Calculated properties

Crystal, Symmetry, Case, Theory, Result, observed
TlTaCl6, "R-3, rhombohedral", start: HSE06, G0W0 from HSE06 with spin-orbit coupling, theoretical band gap 4.91 eV, -
NaLi2Sb, "Fm-3m, cubic", under 2.5 GPa pressure, GW (G0W0 from PBE), theoretical smallest direct gap 3.123 eV, -
magnesite (MgCO3), -, -, DFT-PBE, theoretical smallest direct gap 5.613 eV, -
RhAuCd2H2, P4/mmm, -, DFT-r2SCAN, density 11.17 g/cm³; cohesive energy 2.73 eV/atom; states at Fermi level 0.21 per eV per atom, -
Cr2P2O7, "C2/m, monoclinic", compare: mixture, DFT-PBE, volume in PBE 12.43 Å³ per atom; formation energy in PBE -1.903 eV per atom; largest moment on an atom in PBE 3.01 μB, "Cr2P2O7 (C2/c): volume 11.83 Å³/atom (140 K, diffraction)"
YCo2Si2, "I4/mmm, tetragonal", -, DFT-r2SCAN, phonon-limited resistivity at 300 K along the best direction in r2SCAN 7.89 μΩ cm; ratio of the highest to the lowest resistivity by direction in r2SCAN 2.08; phonon-limited resistivity at 77 K by Ziman's formula in r2SCAN 1.20 μΩ cm; rise of the phonon-limited resistivity with temperature at 300 K in r2SCAN 0.40 % per K; Drude lifetime of the electrons at 300 K in r2SCAN 24.1 fs; plasma energy in r2SCAN 4.10 eV, -
Ag2Te, "I4/mmm, tetragonal", -, DFT-r2SCAN, bulk modulus 55 GPa, "Ag2Te (monoclinic beta-Ag2Te, P21/c): bulk modulus 66.48 GPa (powder, 300 K, high-pressure XRD)"
Co3Si, "P63/mmc, hexagonal", "double counting: fixed, kelvin: 600", PBEsol+DMFT at 600 K with a fixed double counting, "magnetic ions' share of the states at the poorer edge of the gap by DMFT, taken as 0 if there is no gap or a wide band sets it 0.0 %; mean lasting moment of the Co atoms by DMFT 0.4 μB", -
Cs2PdTe2, "Immm, orthorhombic", -, DFT-PBEsol, density 5.62 g/cm³, -
K4H3Cl, "Pm-3m, cubic", -, rev-vdW-DF2, density 1.56 g/cm³; energy above competing phases 35 meV/atom, -
In2CrVO6, "R3, rhombohedral", -, r2SCAN+U, formation energy -2.15 eV/atom, -
ScOCl, "Pmmn, orthorhombic", -, r2SCAN+D4, mean electron effective mass 2.03 m_e, -
Ca2PdI2, P-3m1, -, r2SCAN+rVV10, net magnetic moment 0.00 μB/atom, -
InAl2As2P, P3m1, -, DFT-PBEsol, formation energy -0.37 eV/atom, -
SrGd2B2N4, Immm, -, DFT-r2SCAN, density 6.77 g/cm³; energy above competing phases 46 meV/atom; cohesive energy 6.02 eV/atom; states at Fermi level 0.20 per eV per atom, -
LiTa2O4(AsO4), P1, -, DFT-r2SCAN, density 5.91 g/cm³; energy above competing phases 62 meV/atom; cohesive energy 6.07 eV/atom, -
LiBeN, "P21/c, monoclinic", -, DFT-r2SCAN, formation energy -0.96 eV/atom, -
KCuTe2, "I-4m2, tetragonal", -, r2SCAN+rVV10, bulk modulus 39 GPa, -
KTaO3, "Pm-3m, cubic", (001) in-plane biaxial strain of +1.2%, PBE0@PBE, theoretical smallest direct gap 5.140 eV, "unstrained KTaO3 (Pm-3m): smallest direct gap 4.35 eV (single crystal, spectroscopic ellipsometry)"
Hf2ZnB2, "P-6m2, hexagonal", -, DFT-r2SCAN, net magnetic moment 0.00 μB/atom, -
K3NaMo2O8, "C2/c, monoclinic", -, DFT-HSE06, theoretical least direct gap 5.98 eV, -
BaLuCuSe3, "Cmcm, orthorhombic", -, r2SCAN+rVV10, formation energy -1.81 eV/atom, -
KSn2SbTe4, C2/m, -, r2SCAN+rVV10, "lowest optical vibration 42 cm⁻¹; highest vibration at Γ, with the longitudinal shift 154 cm⁻¹", -
P4S3I2, "Cm, monoclinic", -, r2SCAN+D4, formation energy -0.10 eV/atom, -